With r2SCAN+rVV10, we obtain for MgAs<sub>2</sub>Te<sub>4</sub> in R-3m a cell volume per atom of 27.9 Å^3/atom. With r2SCAN, we obtain for LaAgInGa2 in I-4m2 a cell volume per atom of 21.9 Å^3/atom. With r2SCAN, we obtain for Sr<sub>2</sub>Rh in Fm-3m a cell volume per atom of 32.4 Å^3/atom. With r2SCAN, we obtain for Ba<sub>10</sub>SbP<sub>7</sub> in C2 a cell volume per atom of 34.1 Å^3/atom. In the lab, SrCN2 (R-3m) shows a volume of 17.12 Å³/atom (293 K, diffraction). With r2SCAN, we obtain for alpha-strontium cyanamide in Pnma a cell volume per atom of 16.7 Å^3/atom. Calculations on BaSr<sub>2</sub>O<sub>3</sub> in P-3m1 with r2SCAN yield a cell volume per atom of 18.5 Å^3/atom. With PBEsol, we obtain for Ca2Co3Cd in R-3m (spins parallel) a cell volume per atom of 16.9 Å^3/atom. With r2SCAN, we obtain for AgAuNiSb in P3m1 a cell volume per atom of 18.4 Å^3/atom. Calculations on Rb<sub>3</sub>NdAc<sub>2</sub>O<sub>6</sub> in C2/m with r2SCAN yield a cell volume per atom of 20.5 Å^3/atom. Calculations on CdHg<sub>2</sub>Zn<sub>2</sub>Se<sub>5</sub> in R3m (+2.4% equibiaxial strain in (0001)) with r2SCAN+D4 yield a cell volume per atom of 27.0 Å^3/atom. Calculations on Li2RhAs in F-43m with PBEsol yield a cell volume per atom of 12.8 Å^3/atom. Calculations on MgPdCuGa in F-43m with HSE12s yield a cell volume per atom of 14.7 Å^3/atom.